Computed values

We ran rVV10 on SnSe (P2$_{1}$/m) (-2% axial strain in the [100] direction) and found that its longest distance from Sn to its first shell of neighbours is 2.983 Å and its mean transverse strain is 0.574 %.
We ran r²SCAN+rVV10 on Cs$_{2}$CeHo$_{2}$S$_{6}$ (C2/m) and found that its mean Bader basin volume (Cs) is 37.3 Å³, its mean Bader basin volume (Ce) is 18.4 Å³, its mean Bader basin volume (Ho) is 15.3 Å³ and its mean Bader basin volume (S) is 33.2 Å³.
When Sn(SeO$_{3}$)$_{2}$ (P2$_{1}$/c) is calculated with DFT (r2SCAN), the Frohlich mass (hole) is 4.5 m_e and the Frohlich mass (electron) is 1.0 m_e.
We ran DFT (r2SCAN) on ErRuSi (Pnma) and found that its field gradient Vzz (Ru) is 6.28 ×10²¹ V/m², its field gradient's asymmetry (Ru) is 0.24, its quadrupole coupling size (Ru) is 69.8 MHz, its highest NQR line (Ru) is 20.7 MHz, its field gradient Vzz (Si) is 2.21 ×10²¹ V/m² and its field gradient's asymmetry (Si) is 0.32.
When ScMn$_{6}$Sn$_{6}$(10-10) surface (P6/mmm) is calculated with RPBE, the surface energy is 0.92 J/m².
We ran DFT (r2SCAN) on rock-salt GaTe (Fm-3m) (evaluated at temperature T = 300 K) (remark: metallic, and in good metals electrons carry most of the heat; the lattice part leaves out scattering by electrons, so may be too high) and found that its lattice thermal conductivity is 2.7 W/(m K), its isotopically pure lattice thermal conductivity is 2.8 W/(m K), its lattice thermal conductivity in 100 nm grains is 2.5 W/(m K), its lattice thermal diffusivity is 1.7 mm²/s, its isochoric heat capacity is 1.62 MJ/(m³ K) and its heat capacity weighted anharmonic linewidth percent of frequency is 4.5. Measurements on GaTe (C2/m) find a thermal conductivity of 8 W/(m K) (single crystal, 300 K, laser flash).
We ran r²SCAN+rVV10 on a-Si$_{48}$N$_{52}$ (at.%, 2.539 g/cm3) (remark: a learned potential made the glass; this method failed its lab check; its conductivities tend to be low) and found that its Allen-Feldman thermal conductivity at 300 K is 1.07 W/(m K) and its thermal diffusivity at 300 K is 0.591 mm²/s.
We ran HSE06 + spin-orbit coupling on conduction-band electrons in monazite-type YPO$_{4}$ and found that its Seebeck coefficient at 900 K (doping 1e+18 per cm³) is -776 μV/K, its Seebeck coefficient at 900 K (doping 1e+19 per cm³) is -578 μV/K, its Seebeck coefficient at 900 K (doping 1e+20 per cm³) is -381 μV/K and its Seebeck coefficient at 900 K (doping 1e+21 per cm³) is -194 μV/K.